Simulation summary

Calculations on half-Heusler HfPdSn (F$\bar{4}$3m) with HSE06, corrected for spin-orbit coupling yield a calculated minimum direct band gap of 1.56 eV. Calculations on magnesium monoxide (Fm$\bar{3}$m) (geometry optimized with r2SCAN) with G0W0 from r2SCAN yield a calculated minimum direct band gap of 8.12 eV. Experiment gives MgO (Fm-3m) a band gap of 7.8 eV. With hybrid DFT (HSE06), we obtain for Na5Fe3F14 (P4/mnc) a calculated minimum direct band gap of 4.77 eV. Calculations on C$_2$CrFeLi$_6$O$_{14}$P$_2$ (Pm) with r2SCAN+U yield a calculated minimum direct band gap of 2.26 eV. Calculations on Fr3BrF2 (Immm) with hybrid DFT (HSE06) yield a calculated minimum direct band gap of 5.17 eV, a calculated E$_{gap}$ with SO coupling of 4.95 eV and a calculated minimum direct band gap with spin-orbit coupling of 4.96 eV. With hybrid DFT (HSE06), we obtain for Cl$_6$Li$_2$PuRb (R$\bar{3}$) a calculated minimum direct band gap of 3.68 eV. With hybrid DFT (HSE06), we obtain for AcAu$_4$Sn$_4$Y$_3$ (P$\bar{4}$3m) a calculated minimum direct band gap of 0.27 eV. With r2SCAN+rVV10, we obtain for Al$_2$Cl$_8$Pb (C2/c) a calculated minimum direct band gap of 4.60 eV and a calculated E$_{gap}$ with SO coupling of 3.75 eV. With HSE06+D3, we obtain for Ba$_2$Cu$_3$NaS$_5$ (C2/m) a calculated minimum direct band gap of 2.07 eV. With r2SCAN+rVV10, we obtain for BaFSbTe$_2$ (P4/nmm) a calculated minimum direct band gap of 0.21 eV and a calculated E$_{gap}$ with SO coupling of 0.07 eV. Calculations on colquiriite-type CaF$_6$FeLi with hybrid DFT (HSE06) yield a calculated minimum direct band gap of 5.42 eV, a density of 3.19 g/cm³ and an E$_{hull}$ (compound itself excluded from the hull) of -15 meV atom⁻¹. Calculations on Cl$_6$MgNi$_2$ (C2/m) with hybrid DFT (HSE06) yield a calculated minimum direct band gap of 4.42 eV. Calculations on CuBS2 (I-42d) with hybrid DFT (HSE06) yield a calculated minimum direct band gap of 2.76 eV. Experiment gives it a band gap of 3.61 eV (powder, UV-Vis diffuse reflectance). With hybrid DFT (HSE06), we obtain for Al$_2$CdS$_2$Se$_2$ (C2) a calculated minimum direct band gap of 3.41 eV and a calculated E$_{gap}$ with SO coupling of 3.33 eV. With hybrid DFT (HSE06), we obtain for Ba(NO2)2·H2O (P65) a calculated minimum direct band gap of 4.36 eV and a calculated E$_{gap}$ with SO coupling of 4.35 eV. With hybrid DFT (HSE06), we obtain for Br$_6$CeNa$_2$Rb (R3) a calculated minimum direct band gap of 4.85 eV.